DFT (PBEsol) predicts that Fe2PdPtTe8 (space group C2/m) has an average volume per atom of 22.9 Å^3/atom.

DFT (PBEsol) gives V₆Cr₅Tl (space group #71) an average volume per atom of 12.8 Å^3/atom.

PET-OMat-S (machine-learned potential) gives AcZn₂PN₄ (space group #121) an average volume per atom of 12.7 Å^3/atom.

r2SCAN meta-GGA predicts that Sc₃Zr₃TaN₈ (space group #10) has an average volume per atom of 12.2 Å^3/atom.

rigid-ion Morse (force field) predicts that tetragonal CaTiO3 (space group I4/mcm) has an average volume per atom of 11.3 Å^3/atom. Measurements on it find a volume of 11.76 Å³/atom (298 K, diffraction).

r2SCAN+rVV10 gives Pr4N2Te3 (space group Pnma) an average volume per atom of 27.9 Å^3/atom.

MACE-MPA-0 (machine-learned potential) predicts that MgCd2ZnO4 (space group R3m) has an average volume per atom of 14.6 Å^3/atom.

DFT (PBEsol) gives Fe₆GaGe (space group #187) (-3% biaxial strain in the (0001) plane) an average volume per atom of 11.0 Å^3/atom.

r2SCAN meta-GGA predicts that AgB3O5 (space group Pna21) has an average volume per atom of 10.2 Å^3/atom.

r2SCAN meta-GGA gives Sc₆Mn₂Bi (space group #71) an average volume per atom of 22.3 Å^3/atom.

DFT (PBEsol) predicts that RhPd (space group #166) has an average volume per atom of 14.0 Å^3/atom.

r2SCAN meta-GGA gives Sc₃MgC (space group #47) an average volume per atom of 20.1 Å^3/atom.

r2SCAN+D4 predicts that Ga₅N₃As₂ (space group #160) has an average volume per atom of 15.3 Å^3/atom.

r2SCAN meta-GGA predicts that SiO2 (space group C2/m) has an average volume per atom of 18.9 Å^3/atom. Measurements on it find a volume of 18.37 Å³/atom (diffraction).

r2SCAN meta-GGA gives Ag₆Mo₁₀O₃₃ (space group #2) an average volume per atom of 13.3 Å^3/atom. In the lab, it shows a volume of 13.71 Å³/atom (diffraction).

r2SCAN meta-GGA predicts that CsSrNbO4 (space group P21/m) has an average volume per atom of 22.4 Å^3/atom.

r2SCAN+rVV10 predicts that RbAuBr₃ (space group #12) has an average volume per atom of 32.4 Å^3/atom. Experiment gives RbAuBr3 (C2/m) a volume of 33.93 Å³/atom (diffraction).

r2SCAN meta-GGA gives Cs₃NaAl₄O₈ (space group #2) an average volume per atom of 17.7 Å^3/atom.

DFT-LDA gives CdSiN2 (space group I-4m2) an average volume per atom of 17.8 Å^3/atom.

r2SCAN meta-GGA predicts that HfPdCuAl (space group #216) has an average volume per atom of 15.5 Å^3/atom.

optB86b-vdW gives SnTe₅ (space group #10) an average volume per atom of 32.2 Å^3/atom.

r2SCAN meta-GGA gives HgRh2Se4 (space group Fd-3m) an average volume per atom of 22.0 Å^3/atom.

r2SCAN meta-GGA gives PrY₃Zn₂ (space group #11) an average volume per atom of 26.8 Å^3/atom.

r2SCAN+rVV10 predicts that CsHgRuBr₆ (space group #5) has an average volume per atom of 36.7 Å^3/atom.